{"compound": "Cs₂AgVS₄", "space_group": "Fddd", "method": "BEEF-vdW", "formation energy [eV per atom]": -1.04}
{"compound": "In₃O₃F₂", "space_group": "C2/m", "system": "gap: G0W0, wavelength: 589, thickness: 500", "method": "r²SCAN with independent particles and G0W0's gap, where absorption reaches 1 per μm", "remark": "by direct transitions alone, 0.20 eV above the indirect gap", "photon energy at which absorption reaches 1 per μm [eV]": 4.12}
{"compound": "C₁₀H₅Cl₂NO₂", "space_group": "P1̄", "method": "r²SCAN+rVV10", "shear modulus [GPa]": 6.4, "Young's modulus [GPa]": 16.7, "Poisson ratio": 0.30, "density [g/cm³]": 1.82, "hydrostatic bulk modulus [GPa]": 12.7, "universal anisotropy index": 3.0}
{"compound": "CuTiGe", "space_group": "I4/mmm", "method": "TM", "volume [Å³ per atom]": 14.2}
{"compound": "CoNiCu₂", "space_group": "P6̄m2", "method": "SevenNet-l3i5 (machine-learned potential)", "remark": "without LO-TO splitting", "highest zone-center phonon frequency [cm⁻¹]": 285}
{"compound": "YCoTiI₇", "space_group": "P1̄", "method": "r²SCAN+U+rVV10", "density [g/cm³]": 4.94, "energy above competing phases [meV/atom]": 44}
{"compound": "B3 MgSe(110)", "method": "HSE06, as a correction to r²SCAN+rVV10", "surface ionisation energy by HSE06 [eV]": 6.89, "surface electron affinity by HSE06 at the most stable face [eV]": 3.22}
{"compound": "YSi3", "space_group": "I4/mmm", "system": "(110) surface, ending in Si over Si and Y and, on the other side, ending in YSi2 over Si", "method": "r2SCAN meta-GGA", "mean surface energy [J/m²]": 1.02, "mean tensile surface stress averaged over directions [N/m]": 1.7}
{"compound": "Cd₅SSeTe₃", "space_group": "Cm", "system": "(001) plane strained biaxially by +4.5%, remaining dimensions unchanged", "method": "PET-OMat-S (machine-learned potential)", "energy relative to the unstrained cell [meV/atom]": 31.31, "mean in-plane stress, positive in tension [GPa]": 3.076}
{"compound": "Mg₂ZnO₃", "space_group": "Cmc2₁", "system": "T/K = 600", "method": "r2SCAN meta-GGA", "lattice thermal conductivity (a) [W/(m K)]": 12, "lattice thermal conductivity (b) [W/(m K)]": 12, "lattice thermal conductivity (c) [W/(m K)]": 16}
{"compound": "BiCu₂F₆", "space_group": "C2/m", "method": "r2SCAN meta-GGA", "calculated band gap with spin-orbit coupling [eV]": 0.00}
{"compound": "Ba3Lu4O9", "space_group": "R3", "system": "+1.5% uniaxial strain along [1-100], other dimensions held", "method": "DFT (PBEsol)", "calculated band gap [eV]": 3.38, "experiment": "unstrained Ba3Lu4O9 (R3): band gap 5.64 eV (powder, diffuse reflectance)"}